Within r2SCAN + SOC, holes in Ag2SnSiS4 (Pmn2_1) is found to have a S at carrier concentration 1e+18 cm⁻³ and T = 300 K of 610 μV K⁻¹, a S at carrier concentration 1e+19 cm⁻³ and T = 300 K of 413 μV K⁻¹, a S at carrier concentration 1e+20 cm⁻³ and T = 300 K of 222 μV K⁻¹ and a S at carrier concentration 1e+21 cm⁻³ and T = 300 K of 61 μV K⁻¹.
cubic perovskite RbZnF3 (Pm-3m) was studied in DFT (r2SCAN), where its formation energy from the elements equals -2.82 eV per atom.
Sr3Lu4O9 (R3) was studied in SevenNet-0 (machine-learned potential), where its frequency of the lowest Γ-point optical mode (negative values denote imaginary frequencies) equals 64.47 1/cm.
When MgF2 (P42/mnm) is measured, the shear modulus is 54.7 GPa (298 K, ultrasonic pulse superposition), the Young's modulus is 138.5 GPa (tetragonal), the Poisson's ratio is 0.272 (rutile, single crystal, 293 K, Hill average from single-crystal constants, ultrasonic pulse), the C11 is 138 GPa (single crystal), the C12 is 88 GPa (single crystal) and the C13 is 61.5 GPa (tetragonal, single crystal, 298 K). Within B3LYP, rutile magnesium difluoride is found to have a polycrystalline shear modulus G of 54.0 GPa, an isotropic Young's modulus of 137 GPa, a polycrystalline Poisson's ratio ν of 0.269, a C11 of 138 GPa, a C12 of 85.5 GPa and a C13 of 61.2 GPa.